{"formula": "NiIrSb", "sg": "P4/nmm, No. 129", "xc": "r2SCAN", "cell volume per atom [Å³ per atom]": 15.4}
{"formula": "Ag4Au7Ga", "sg": "P-1", "xc": "r2SCAN", "cell volume per atom [Å³ per atom]": 18.5}
{"formula": "HfPtGa5", "sg": "P4/mmm, No. 123", "xc": "r2SCAN", "cell volume per atom [Å³ per atom]": 17.2}
{"formula": "Zn3SiO", "sg": "Imma", "xc": "PBEsol", "cell volume per atom [Å³ per atom]": 14.6}
{"formula": "YCuSbO", "sg": "P4/nmm", "xc": "r2SCAN", "cell volume per atom [Å³ per atom]": 18.6}
{"formula": "ordered Mg1.5Zn0.5Au", "sg": "Cmmm, No. 65", "case": "uniaxially strained by -3% along [010]", "xc": "r2SCAN", "cell volume per atom [Å³ per atom]": 17.1}
{"formula": "Pt2VO6", "sg": "C2/m, No. 12", "xc": "r²SCAN+U", "cell volume per atom [Å³ per atom]": 10.9}
{"formula": "Y2Pd4GaSi3", "sg": "P-4m2, No. 115", "xc": "r2SCAN", "cell volume per atom [Å³ per atom]": 17.4}
{"formula": "M-type LuTaO4", "sg": "C2/c, No. 15", "case": "+2% equibiaxial strain in (100)", "experiment": "unstrained LuTaO4 (P2/c): volume 11.92 Å³/atom (diffraction)", "xc": "HSE06", "cell volume per atom [Å³ per atom]": 12.3}
{"formula": "BaSiN2", "sg": "I-42d, No. 122", "experiment": "BaSiN2 (Cmce): volume 15.09 Å³/atom (150 K, diffraction)", "xc": "r2SCAN", "cell volume per atom [Å³ per atom]": 14.4}
{"formula": "HfTe4", "sg": "P21/m", "xc": "r2SCAN", "cell volume per atom [Å³ per atom]": 35.5}
{"formula": "Cu5Li4", "sg": "I4/mmm, No. 139", "xc": "r2SCAN", "cell volume per atom [Å³ per atom]": 12.5}
{"formula": "K2CuMnCl5", "sg": "Cmc21", "xc": "r²SCAN+U+rVV10", "cell volume per atom [Å³ per atom]": 23.9}
{"formula": "BaCaCuZn4Ge3", "sg": "P-4m2, No. 115", "case": "-3% equibiaxial strain in (001)", "xc": "HSE06", "cell volume per atom [Å³ per atom]": 19.5}
{"formula": "ordered AlP0.5As0.5", "sg": "P3m1, No. 156", "xc": "r2SCAN", "cell volume per atom [Å³ per atom]": 21.6}
{"formula": "rock salt GaN", "case": "uniaxially strained by +1% along [001]", "experiment": "unstrained GaN (P63mc): volume 11.52 Å³/atom (diffraction)", "xc": "LDA", "cell volume per atom [Å³ per atom]": 9.2}
{"formula": "α-AgGaO2", "sg": "R-3m", "case": "+3% uniaxial strain along [1-100]", "experiment": "unstrained AgGaO2 (Pna21): volume 13.59 Å³/atom (293 K, diffraction)", "xc": "BLYP+D3(BJ)", "cell volume per atom [Å³ per atom]": 12.7}
{"formula": "Na2PdSnF8", "sg": "P-1, No. 2", "xc": "r2SCAN", "cell volume per atom [Å³ per atom]": 14.2}
{"formula": "ZnHfN2", "sg": "P3m1, No. 156", "xc": "PBEsol", "cell volume per atom [Å³ per atom]": 11.9}
{"formula": "Fe6Be3Ga2Si5", "sg": "P4/mmm", "xc": "PBEsol", "cell volume per atom [Å³ per atom]": 10.5}
{"formula": "TlAlF4", "sg": "P4/mmm", "experiment": "volume 14.23 Å³/atom (diffraction)", "xc": "rev-vdW-DF2", "cell volume per atom [Å³ per atom]": 14.3}
{"formula": "UMn2Ge2", "sg": "I4/mmm, No. 139", "experiment": "volume 17.12 Å³/atom (diffraction)", "xc": "LDA", "cell volume per atom [Å³ per atom]": 15.3}
{"formula": "Ti9Cr4Ni", "sg": "P6_3/mmc, No. 194", "xc": "r2SCAN", "cell volume per atom [Å³ per atom]": 15.6}
{"formula": "Al2Te3", "sg": "I4_1md, No. 109", "xc": "HSE06", "cell volume per atom [Å³ per atom]": 35.8}
{"formula": "Au5Zn4Sn", "sg": "P4/mmm, No. 123", "xc": "PBEsol", "cell volume per atom [Å³ per atom]": 16.5}
{"formula": "Sr2YCoO5", "sg": "P2_1/c, No. 14", "xc": "r²SCAN+U", "cell volume per atom [Å³ per atom]": 14.8}
{"formula": "NaCl-type HgTe", "experiment": "HgTe (F-43m): volume 34.01 Å³/atom (diffraction)", "xc": "HSE06", "cell volume per atom [Å³ per atom]": 28.0}
{"formula": "Zr8ON2", "sg": "C2/m, No. 12", "xc": "r2SCAN", "cell volume per atom [Å³ per atom]": 17.5}
{"formula": "Y8RuIn2", "sg": "C2/m, No. 12", "xc": "r2SCAN", "cell volume per atom [Å³ per atom]": 28.1}
{"formula": "Cs2TeBr3Cl3", "sg": "Cm, No. 8", "xc": "r2SCAN", "cell volume per atom [Å³ per atom]": 35.4}
{"formula": "Na2Mn3Cl8", "sg": "R-3m, No. 166", "experiment": "volume 24.19 Å³/atom (diffraction)", "xc": "r²SCAN+U", "cell volume per atom [Å³ per atom]": 24.2}
{"formula": "WRu3", "sg": "I4/mmm, No. 139", "xc": "r2SCAN", "cell volume per atom [Å³ per atom]": 14.1}